Calculated properties

r²SCAN run on δ′-NbN in P63/mmc finished: net magnetic moment = 0.0 μB/atom
r²SCAN run on Li2CuSn2 in I41/amd finished: phonon-limited resistivity at 300 K along the best direction = 11.45 μΩ cm, ratio of the highest to the lowest resistivity by direction = 1.27, phonon-limited resistivity at 77 K by Ziman's formula in r2SCAN = 1.90 μΩ cm, rise of the phonon-limited resistivity with temperature at 300 K in r2SCAN = 0.369 % per K, Drude lifetime of the electrons at 300 K in r2SCAN = 15.4 fs, plasma energy in r2SCAN = 5.07 eV
LDA run on As3Se2S in P-3m1, at 15 GPa finished: density of states within about 0.2 eV of the Fermi level = 0.439 states/eV per atom
r2SCAN+D3 run on KNH2 in P21/m finished: theoretical band gap = 2.8 eV
PBE run on (100)-oriented VMn surface in P4/nmm, spin polarisation off finished: work function = 4.0 eV
PBEsol run on ordered Mg0.5Zn0.5O in R3m, uniaxially strained by +1.5% along [11-20] finished: mean transverse strain = -0.551 %
r2SCAN+rVV10 run on BeHCl in P21/c finished: exfoliation energy = 11.3 meV/Å²
SevenNet-0 (machine-learned potential) run on Zr2NbCN2 in P-3m1 finished: lowest optical phonon at the zone centre (negative if imaginary) = 104.6 cm⁻¹
r2SCAN+rVV10 run on Cs3CdH5 in I4/mcm finished: theoretical band gap = 2.9 eV
HSE06@PBE run on (11-20)-oriented GaBP2 surface in R3m, 7.1-Å-thick slab finished: theoretical band gap = 1.5 eV
HSE06 run on Hf7O10F8 in P2/m finished: formation energy = -3.7 eV/atom
PET-OMat-S+D3(BJ) (machine-learned potential) run on MoSeTe in P-3m1, atomically thin sheet, layer count 3 finished: cleavage energy = 0.6 J/m2
r²SCAN run on NbMnSb in F-43m finished: formation energy = -0.1 eV/atom
HSE06 run on CaSiHF7 in Cm finished: theoretical least direct gap = 9.73 eV
the Bethe-Salpeter equation (on r2SCAN's bands) run on LiNbO3-type MgSnO3 finished: binding energy of the lowest singlet exciton by the Bethe-Salpeter equation = 0.327 eV, height of the first bright exciton above the lowest singlet = 0.000 meV, total oscillator strength of the first bright exciton = 0.50 per nm³
r²SCAN run on Cu3Fe2Te2O12 in P1 finished: density = 6.15 g/cm³, energy above competing phases = 89 meV/atom, cohesive energy = 4.19 eV/atom
r2SCAN, for the best-conducting or the mean polarisation run on SrGa2Al2 in I4/mmm finished: energy of the lowest plasmon for the best-conducting or the mean polarisation = 13.32 eV
r²SCAN run on Li3Ti2O5 in C2/m, spin polarisation off finished: density = 3.75 g/cm³, cohesive energy = 5.69 eV/atom, states at Fermi level = 0.446 per eV per atom
r2SCAN+U run on SrCrO2 in Cmcm finished: density = 4.82 g/cm³, energy above competing phases = 174 meV/atom
WC run on ReSTe in I-4m2, neutral antisite Re on the S sublattice, calculated in a cell of 24 atoms (remark: doubtful: the moment doesn't fit the electron count, so bands are partly filled on this k-mesh) finished: theoretical gap between filled and empty levels = 0.000 eV
PBE+D3(BJ) run on 1T-SnSe2 in P-3m1, atomically thin sheet, layer count 2 finished: mean distance to the nearest neighbour = 2.729 Å, height between the outermost atoms = 9.203 Å, mean spacing of the layers = 6.007 Å
linear response in PBEsol run on Ti3Cd2 in I4/mmm finished: electron-phonon coupling λ = 0.35
PBE run on Ba2IrC2 in Pnma finished: volume = 23 Å³/atom
PBE run on TaIr3B2 in P6/mmm finished: formation energy = -0.2 eV/atom
r2SCAN+rVV10 run on TiCu2Si2 in I4/mmm finished: density = 5.76 g/cm³, energy above competing phases = 70 meV/atom, states at Fermi level = 0.22 per eV per atom
HSE06 run on Ba2ZnPuO6 in Fm-3m finished: theoretical least direct gap = 3.53 eV
PBE run on Ga4AlAs3Sb2 in Cm, -1.6% equibiaxial strain in (001) finished: energy relative to the unstrained cell = 4.778 meV/atom, mean in-plane stress, positive in tension = -1.792 GPa
PET-MAD-S 1.6 (machine-learned potential) run on RhIrAgCu in P3m1 finished: lowest optical phonon at the zone centre (negative if imaginary) = 60.21 cm⁻¹
PBEsol run on ordered Sn1.5Ge0.5C in P63mc, biaxially strained by -2.25% in the (0001) plane, cell otherwise fixed finished: theoretical band gap = 0.0 eV
PBEsol run on cubic ReO3 in Pm-3m, 20 GPa finished: volume = 12 Å³/atom; vs measured: ReO3 (Pm-3m) at ambient pressure: volume = 13.02 Å³/atom (diffraction)
HSE06 run on LuCuS2 in P3m1 finished: theoretical least direct gap = 3.13 eV
PET-OMAD-S (machine-learned potential) run on InAlPSb in P3m1 finished: bulk modulus = 56 GPa